DFT results

[r²SCAN] rhombohedral FeF3 (R-3c): K_0 = 24 GPa; vs observed: bulk modulus 12 GPa (powder, high-pressure energy-dispersive X-ray diffraction)
[r²SCAN+U] Sr2BiNiO6 (I4/m, No. 87): conduction-band effective mass parallel to the ab plane = 3.3 m_0, conduction-band effective mass along c = 0.47 m_0
[r²SCAN+rVV10] I41/amd Mo2N(001) on Fm-3m PbSe(100): shortest interfacial contact distance = 2.68 angstrom
[r²SCAN] Ta0.76Ba0.15Ge0.09O2.23 glass (remark: a learned potential made the glass): total dielectric constant (electronic + ionic) = 16.655
[r²SCAN and r²SCAN+rVV10] W3MoSe2S6 (P3m1, No. 156) (remark: signs depend on the cell's orientation): electronic term of the EO tensor element r33 = 0.25 pm/V, electronic term of the EO tensor element r51 = 0.10 pm/V, electronic term of the EO tensor element r13 = 0.04 pm/V, electronic term of the EO tensor element r22 = 0.02 pm/V
[DD-RSH-CAM] Ca(OH)Cl (calcium hydroxide chloride) (P6_3mc, No. 186), native Ca interstitial (remark: further charges may be stable): transition level (+2/0) above E_v = 5.96 eV, transition level (+2/0) below E_c = 2.97 eV
[r²SCAN] MoSi2-type FeAl2 (I4/mmm, No. 139): average Fe Bader charge = -2.63 e, average Al Bader charge = 1.32 e
[r²SCAN] MgCu2Si (Cmcm, No. 63): average Mg Bader charge = 1.62 e, average Cu Bader charge = -0.50 e, average Si Bader charge = -0.63 e
[r²SCAN+rVV10] C13H11Cl2NO2S (P-1, No. 2): number of 2p electrons per nitrogen atom in filled states = 3.9, N 2p-band center vs. VBM (occupied states) = -5.32 eV, number of 3p electrons per sulfur atom in filled states = 1.6, S 3p-band center vs. VBM (occupied states) = -7.51 eV, number of 3p electrons per chlorine atom in filled states = 5.1, Cl 3p-band center vs. VBM (occupied states) = -3.05 eV
[r²SCAN] Ba3Ga2 (C2/c, No. 15): 11 component of the elastic stiffness tensor in Voigt notation = 36.2 GPa, 12 component of the elastic stiffness tensor in Voigt notation = 12.1 GPa, 13 component of the elastic stiffness tensor in Voigt notation = 16.2 GPa, 22 component of the elastic stiffness tensor in Voigt notation = 35.5 GPa, 23 component of the elastic stiffness tensor in Voigt notation = 18.2 GPa, 33 component of the elastic stiffness tensor in Voigt notation = 34.4 GPa
[r²SCAN] Rb3(O2)F5 (Cc, No. 9): formation enthalpy = -1.76 eV/atom
[GGA-PBEsol] Lu4SnC2As (P-6m2) (remark: without LO-TO splitting): highest Γ-point phonon frequency = 514 cm-1